Computed values

CsGa3 (space group I-4m2), at 300 K by r2SCAN => frequency below which heat is carried in 100 nm grains (50%) 41 cm-1, frequency below which heat is carried in 100 nm grains (90%) 95 cm-1
tetragonal TaMnPd₆ (space group P4/mmm, #123) by r2SCAN => net moment 0.58 μB per atom
Ba2CaCu2Tl2O8 (space group I4/mmm), at 12 GPa by SG4 => volume 13.1 Å³ per atom [experimental value: Ba2CaCu2Tl2O8 (I4/mmm) at ambient pressure: volume 14.52 Å³/atom (diffraction)]
ZnGa2GeN4 (space group Pmn21) by r2SCAN => electronic permittivity by r2SCAN 5.45
monoclinic Ta₃NbGa₂B₂ (space group Cm, #8) by PET-OMat-S (machine-learned potential) => bulk modulus 164 GPa
tetragonal Ba₂Zn₂OSe₂F₂ (space group I4/mmm, #139) by LDA => bulk modulus 81 GPa
Ni2VGa (space group I4/mmm) by r2SCAN => volume 11.9 Å³ per atom [experimental value: Ni2VGa (Fm-3m): volume 12.23 Å³/atom (diffraction)]
monoclinic C₉H₇NO₄Zn (space group C2/c, #15), substitutional Cl on the O site, site 8f at 0.06 0.1 0.57 by DD-RSH-CAM (remark: further charges may be stable) => transition level above valence band (+1/0) 4.00 eV, transition level below conduction band (+1/0) 2.39 eV
orthorhombic Ca₃Mn₂O₇ (space group Cmc2₁, #36), neutral Ca monovacancy, site 8b at 0.19 0.26 0.94, Ca-rich by r2SCAN+U => defect formation energy 9.59 eV
monoclinic Al₅P₂AsBi₂ (space group C2, #5) by r2SCAN (remark: without LO-TO splitting) => top optical phonon 409 cm⁻¹
BaCu2GeS4 (space group P3121), +1.6% biaxial strain in the (0001) plane, other dimensions held by r2SCAN => mean distance to the nearest neighbour 2.398 Å, shortest distance from Ba to its first shell of neighbours 3.184 Å, longest distance from Ba to its first shell of neighbours 4.049 Å
(0 1 0) orthorhombic Y₂Ni₃Si₅ surface (space group Ibam, #72), no spin by r2SCAN => work function 4.31 eV
tetragonal LiNi₂P₂ (space group I4/mmm, #139), +1.5% biaxial strain in the (001) plane by r2SCAN => lowest optical phonon at the zone centre (negative if imaginary) 152.3 cm⁻¹
tetragonal MgPd₆Bi (space group P4/mmm, #123) by r2SCAN => field gradient Vzz (Mg) -0.30 ×10²¹ V/m², field gradient's asymmetry (Mg) 0.00, quadrupole coupling size (Mg) 1.44 MHz, highest NQR line (Mg) 0.432 MHz, field gradient Vzz (Bi) 2.06 ×10²¹ V/m², field gradient's asymmetry (Bi) 0.00
monoclinic Th₄P₃N₂ (space group C2/m, #12) by r2SCAN => nearest neighbours (Th–N) 2.27 Å, nearest neighbours (Th–P) 2.86 Å
Ni₃Si(100) (Pm-3m) grown on AlP(100) (F-43m) by r2SCAN+rVV10 => shortest distance across 2.14 Å, interface dipole -1.33 eV
orthorhombic In₅Sb₃S₃ (space group Pmm2, #25) by the Bethe-Salpeter equation for an X-ray absorption spectrum (on r2SCAN's bands) (remark: at one of S's 2 sites) => cross-section at the first peak of the S K edge by the Bethe-Salpeter equation 0.33 Mb
rhombohedral Sb₂SeS₂ (space group R-3m, #166) by phonons at Γ and the response to a field (r2SCAN+rVV10) => static permittivity, as AMSET was given it 193.5, polar phonon's effective energy 28 meV
melt-quenched amorphous As₃₀Ge₃₅Se₃₅ by r2SCAN with HSE06's shift (remark: a learned potential made the glass) => refractive index at 1550 nm 3.500
tetragonal Ta₆NbRu (space group I4/mmm, #139) by r2SCAN => plasma frequency 5.90 eV, rms Fermi velocity 5.14 ×10⁵ m/s, resistivity times mean free path 7.96 ×10⁻¹⁶ Ω m², lowest plasma frequency 4.46 eV, highest plasma frequency 6.50 eV, resistivity times mean free path along best axis 6.60 ×10⁻¹⁶ Ω m²
RbBrF6 (space group R-3) by r2SCAN => electron density of states mass 17 m_e, effective density of conduction states at 300 K 1.8e+21 per cm³, distance to the next conduction band 0.00 eV, hole mass 13 m_e, hole density of states mass 17 m_e, effective density of valence states at 300 K 1.7e+21 per cm³
monoclinic CsCl₄ (space group P2₁/c, #14) by r2SCAN+rVV10 => elastic constant (C44) 3.8 GPa, elastic constant (C55) 4.6 GPa, elastic constant (C66) 11.3 GPa, elastic constant (C15) -3.3 GPa, elastic constant (C25) -1.7 GPa, elastic constant (C35) 1.7 GPa
orthorhombic Ca₂Pd₃Sn₄ (space group Cmce, #64) by r2SCAN => mean Bader basin volume (Ca) 14.5 Å³, mean Bader basin volume (Pd) 22.5 Å³, mean Bader basin volume (Sn) 25.2 Å³
orthorhombic HoOsB₂ (space group Pnma, #62) by r2SCAN => field gradient's asymmetry (B) 0.94, quadrupole coupling size (B) 0.357 MHz, highest NQR line (B) 0.203 MHz